Formula	Space group	Case	Method	Remark	Result	experimental value
rhombohedral AlBaH2	R-3m	-	DFT (r2SCAN)	-	calculated density 3.49 g cm⁻³; E_compound − E_competing phases 14 meV atom⁻¹; energy of cohesion 3.07 eV/atom	-
trigonal AlBN2	P3m1	under biaxial strain of +1.2% in the (10-10) plane	AM05	-	volume per atom 8.4 A^3/atom	-
orthorhombic B6Co2MnTa	Amm2	-	DFT (r2SCAN)	-	calculated density 8.40 g cm⁻³; energy of cohesion 6.18 eV/atom; N(EF) 0.24 per eV per atom	-
Na3Al3(PO4)4	P21/c	-	DFT (r2SCAN)	-	calculated direct gap Eg^dir 5.84 eV	-
orthorhombic ClFSn	Pnma	-	r²SCAN+rVV10	-	maximum zone-center phonon frequency without the nonanalytic correction 348 cm⁻¹; dominant Raman peak position (120–400 cm⁻¹ window) 248 cm⁻¹; absolute Raman efficiency of the dominant line in the 120–400 cm⁻¹ window 373.2 10⁻⁹ per cm and steradian; total Raman scattering efficiency in the 120–400 cm⁻¹ range (excluding LO modes) 825.4 10⁻⁹ per cm and steradian; area of the most intense Raman band in the 120–400 cm⁻¹ range as a percentage of the full-spectrum area 31 %	-
tetragonal CMo2NZr2	I-4m2	-	DFT (PBEsol)	-	lowest zone-center optical phonon frequency (negative if imaginary) 127.8 cm⁻¹	-
MoGeB	Cmcm	(010) surface	r²SCAN+rVV10	-	WF 4.95 eV	-
zinc-blende CdTe	F-43m	at 1.5 GPa	DFT (PBEsol)	doubtful	ε(0) 11.8	CdTe (zincblende, F-43m) at ambient pressure: static permittivity 10.2 (300 K)
VSbO5	P21/m	-	r²SCAN+rVV10	-	heat of formation -1.89 eV/atom	-
Li2O	Fm-3m	+2% biaxial strain in the (001) plane	DFT (PBEsol)	-	volume per atom 8.3 A^3/atom	unstrained Li2O (Fm-3m): volume 8.22 Å³/atom (diffraction)
Cu2-capped Co3 on Ir	-	-	spin-polarised PBEsol	-	work function (WF) 4.62 eV; work of separation of the capping layer 3.77 J/m2	-
hexagonal CsI3Sc	P63/mmc	-	vdW-DF-cx	-	heat of formation -1.38 eV/atom	-